Computed values

Formula & Symmetry & System & Functional & Remark & Result & lab value \\
\hline
Se4 Sn1 Te1 & No. 12 & 600 K & r2SCAN+rVV10 & - & v$_{median}$ of heat carriers along the axis of largest κ 1.8 km/s; median lifetime of heat-carrying phonons along the direction of highest thermal conductivity 6.7 ps & - \\
HfZrO4 & P21 & S on O's site, site 2a at 0.43 0.14 0.37 & DD-RSH-CAM & further charges may be stable & 0–0 transition energy for hole capture starting from charge state -1 5.99 eV; relaxation energy E$_{rel}$ (hole capture, initial charge -1) 0.71 eV; mean energy of the phonons coupled to hole capture by a centre of charge -1 69 meV; HR factor S, lower limit (h⁺ capture, charge state -1) 10.3; classical energy barrier for hole capture by multiphonon emission at charge -1 9.85 eV; emission peak energy for radiative hole capture in charge state -1 5.28 eV & - \\
Nb1 Ta5 Ti2 & No. 139 & - & DFT (r2SCAN) & - & DOS at E$_F$ with SOC 1.39 per eV per atom; spin-orbit-corrected cohesive energy E$_{coh}$ 6.60 eV per atom & - \\
Nb6 S8 Zn1 & No. 147 & - & DFT (r2SCAN) & - & C15 1.2 GPa & - \\
MgNi2Sb & Fm-3m & - & DFT (r2SCAN) & - & shortest Mg–Ni distance 2.65 Å; shortest Ni–Sb distance 2.65 Å & - \\
Ag1 Pt1 & No. 166 & under 2.5 GPa pressure & DFT (r2SCAN) & - & unit-cell parameter a 2.786 Å; c 28.27 Å; theoretical density 15.88 g cm⁻³; average distance from each atom to its closest neighbor 2.786 Å; distance from platinum to the closest atom in its first coordination shell 2.786 Å; longest center-to-vertex distance in the Pt coordination polyhedron 2.846 Å & - \\
Cs1 P1 S4 Sn1 & No. 62 & CB electrons & HSE06 with spin–orbit coupling & - & absolute Seebeck coefficient S(T = 600 K) at doping level N = 1e+18 cm⁻³ -678 μV K⁻¹; absolute Seebeck coefficient S(T = 600 K) at doping level N = 1e+19 cm⁻³ -479 μV K⁻¹; absolute Seebeck coefficient S(T = 600 K) at doping level N = 1e+20 cm⁻³ -280 μV K⁻¹; absolute Seebeck coefficient S(T = 600 K) at doping level N = 1e+21 cm⁻³ -86 μV K⁻¹ & - \\
Cu1 F4 Pb1 & No. 140 & double counting: following, bands: r2scan, kelvin: 600 & r2SCAN+DMFT at 600 K & - & relative DMFT spectral weight of the magnetic ions at the poorer gap edge (taken as 0 for no gap or a gap set by a wide band) 8 % & - \\
As4 Ba1 Sr2 & No. 43 & CB electrons & HSE06 with spin–orbit coupling & - & maximum S²σ/τ at room temperature for abs(S) ≥ 100 μV/K 4.9 ×10¹⁰ W/(m K² s); maximum S²σ/τ at 600 K for abs(S) ≥ 100 μV/K 18 ×10¹⁰ W/(m K² s) & - \\
SnCd4Se4Te & R3m & - & optPBE-vdW & - & V/N 25.8 Å^3/atom & - \\
K1 O1 Tl1 & No. 12 & uniaxial strain ∥ [100]: -0.8% & HSE12s & - & calculated minimum direct band gap 2.589 eV & - \\
Rh5SnGe & P4/mmm & - & DFT (r2SCAN) & - & unscreened free-carrier plasma energy ħω_p 4.50 eV; minimum unscreened plasma energy over polarizations 4.44 eV; first (lowest) plasmon energy 17.96 eV; Q$_{LSP}$ (−ε′/ε″) at 633 nm 0.28; absorptance averaged over the solar spectrum in the opaque limit 34 %; luminous transmittance of a 10 nm thick film 19 % & - \\
Al1 Ir3 Mn4 & No. 119 & - & DFT (r2SCAN) & - & bulk modulus 181 GPa & - \\
Cu2 S3 Si1 Te1 Zn1 & No. 8 & P on the Si site, under the most favorable growth conditions for the defect & r2SCAN with HSE06 band edges & - & E$_{form}$ at the VBM (q = +1) 1.63 eV; E$_{form}$ at the VBM (q = 0) 2.51 eV; E$_{form}$ at the VBM (q = -1) 3.60 eV & - \\
Ge1 S1 Se5 Sn2 & No. 156 & shear strain of +3.6% between the [11$\bar{2}$0] and [1$\bar{1}$00] directions & PET-MAD-S 1.6+D3(BJ) (machine-learned potential) & - & E(ε) − E(0) 2.598 meV per atom; shear stress σ$_s$ 0.962 GPa & - \\
stannite Cu2ZnSiTe4 & I-42m & - & r2SCAN with spin–orbit coupling & The undoped crystal's own electrons and holes change the coefficient by 10 μV/K or more up to 10¹⁹ per cm³ at 600 K and up to 10¹⁹ at 900 K, and the second set's often at heavier doping and lower temperature too. Those values, of which some even have their sign reversed, hang on the gap, and on giving electrons and holes the same relaxation time. r2SCAN usually makes a gap too narrow. HSE06 gives these bands a gap of 0.84 eV & electrical conductivity per relaxation time σ/τ of the undoped material at room temperature 0.0014 ×10¹⁸ per Ω m s; electrical conductivity per relaxation time σ/τ of the undoped material at 600 K 0.13 ×10¹⁸ per Ω m s; electrical conductivity per relaxation time σ/τ of the undoped material at 900 K 0.77 ×10¹⁸ per Ω m s & - \\
H4 Li2 Mg1 & No. 55 & - & DFT (r2SCAN) & - & ΔE$_f$ -0.36 eV per atom & - \\
Al1 Ni2 Pt2 Ti2 Zn1 & No. 115 & - & DFT (r2SCAN) & - & CIE 1976 lightness 75; a* value 2; b* 0.00; C*$_{ab}$ 2 & - \\
Cs3 La1 Te6 Tm2 & No. 12 & - & r2SCAN+rVV10 & - & shortest Tm–Te distance 3.07 Å; shortest La–Te distance 3.21 Å; shortest Cs–Te distance 3.71 Å & - \\
silver selenate & No. 70 & lattice parameters set to Ag$_2$SO$_4$ values & r2SCAN0+SOC & - & calculated minimum direct band gap 3.217 eV & - \\
Cl1 Cu1 H6 N1 O6 Se2 & No. 62 & - & DFT (r2SCAN) & has imaginary modes; without LO-TO splitting & ω$_{max}$(Γ) 3412 cm⁻¹ & - \\
yttrium gallium garnet (Y$_3$Ga$_5$O$_{12}$) & - & - & MS2 & - & stiffness matrix element C33 277 GPa; stiffness matrix element C44 89.2 GPa; stiffness matrix element C66 89.2 GPa & C44 95.5 GPa (garnet) \\
Ir1 Se4 Sn1 & No. 12 & Mössbauer hyperfine parameters of 193Ir & r2SCAN+rVV10 & - & Ir IS vs. Ir metal -0.63 mm/s & - \\
C2 Ge1 Sc4 & No. 63 & - & DFT (r2SCAN) & - & occupied C 2p band centre relative to E$_F$ -1.62 eV & - \\
Re3 S4 Ta1 Te4 & No. 6 & - & r2SCAN+rVV10 & - & DOS near E$_F$ (about ±0.4 eV) 0.202 states/eV per atom & - \\
Cu1 La1 Mn1 Se3 & No. 11 & 300 K & DFT (r2SCAN) & - & heat-carrier mean free path (median) 17 nm; median group velocity of heat-carrying phonons 2.0 km/s; median heat-carrier lifetime 8.0 ps & - \\
Cu3 Pd2 & No. 12 & - & DFT (r2SCAN) & - & avg. Bader vol. (Pd) 15.4 Å3; avg. Bader vol. (Cu) 11.3 Å3 & - \\
Li3 Ni2 O6 Ru1 & No. 12 & - & hybrid DFT (HSE06) & - & max. abs. magnetic moment per Ru atom (within atomic spheres) 1.71 Bohr magnetons; max. abs. magnetic moment per Ni atom (within atomic spheres) 1.66 Bohr magnetons & - \\
Fe1 La1 Mn1 O5 & No. 55 & - & r2SCAN+U & - & average Bader charge of La 2.20 e; average Bader charge of Mn 2.00 e; average Bader charge of Fe 1.88 e; average Bader charge of O -1.22 e & - \\
Cl1 Na1 O2 & No. 15 & - & r2SCAN shifted to the HSE06 gap & - & direct-transition absorption onset at α = 1 × 10⁴ cm⁻¹ 4.72 eV; calculated E$_{onset}$ − E$_g$ 0.42 eV; direct-transition absorption onset at α = 10 × 10⁴ cm⁻¹ 5.57 eV; direct optical absorption coefficient α at λ = 589 nm 0.00 per μm; theoretical maximum power conversion efficiency of a 0.5 μm thick solar cell from direct absorption 0.0 % & - \\
thulium(III) sulfide & No. 193 & - & r2SCANh & - & V/N 26.9 Å^3/atom & Tm2S3 (R-3c): volume 24.11 Å³/atom (diffraction) \\
KAgPaSe3 & Cmcm & - & r2SCAN+rVV10 & - & m*$_{DOS}$ (electrons) 8.2 m₀; conduction band effective density of states N$_c$ at room temperature 5.9e+20 cm⁻³; gap to the next-higher conduction band in the same spin channel 0.00 eV; valence-band density-of-states effective mass 27 m₀; N$_v$ at room temperature 3.5e+21 cm⁻³; ΔE to next VB (same spin) 0.00 eV & - \\